First-principles data

When B2 HfCo (space group Pm-3m) is calculated with r²SCAN, the formation energy per atom is -0.41 eV/atom. As measured, it has a formation enthalpy of -85.6 kJ/mol (298 K, direct synthesis calorimetry).
When hexagonal BaSi2 (space group P6/mmm) is calculated with RPA@r2SCAN, the formation energy per atom is -0.34 eV/atom. When BaSi2 (Pnma) is measured, the formation enthalpy is -36.6 kcal/mol (298 K).
We ran GGA-PBEsol on Sr2FeMoO6 (space group Fm-3m) and found that its formation energy per atom is -2.42 eV/atom.
When tetragonal LiNi2H3 (space group I4/mmm) is calculated with r²SCAN, the formation energy per atom is -0.14 eV/atom.
We ran r²SCAN on tetragonal CaPt2Si2 (space group I4/mmm) and found that its formation energy per atom is -0.93 eV/atom.
When trigonal RbRaF6 (space group P-3) is calculated with PET-MAD-S 1.6 (machine-learned potential), the formation energy per atom is -2.55 eV/atom.
When triclinic C13H8Br2ClNO (space group P-1) is calculated with r2SCAN+rVV10, the formation energy per atom is -0.05 eV/atom.
We ran LDA on tetragonal Ni2AuAl (space group P4/mmm) and found that its formation energy per atom is -0.44 eV/atom.
When monoclinic Na2PmAcSe4 (space group P2/m) is calculated with r2SCAN+rVV10, the formation energy per atom is -1.97 eV/atom.
When orthorhombic Cu5Te4 (space group Pmm2) is calculated with GGA-PBEsol, the formation energy per atom is -0.05 eV/atom.
When Fe3GaO6 (space group Cm) is calculated with r2SCAN+U, the formation energy per atom is -1.79 eV/atom.
We ran r2SCAN+rVV10 on monoclinic C5H12CdCl3N (space group Cc) and found that its formation energy per atom is -0.45 eV/atom.
When SrYAuS3 (space group P21/m) is calculated with r²SCAN, the formation energy per atom is -1.79 eV/atom.
When rhombohedral Mg2Pb3S5 (space group R-3m) is calculated with r²SCAN, the formation energy per atom is -1.02 eV/atom.
When SrCaMoO5 (space group P21/c) is calculated with r²SCAN, the formation energy per atom is -2.81 eV/atom.
We ran r²SCAN on orthorhombic Sc6PdAg5 (space group Cmmm) and found that its formation energy per atom is -0.37 eV/atom.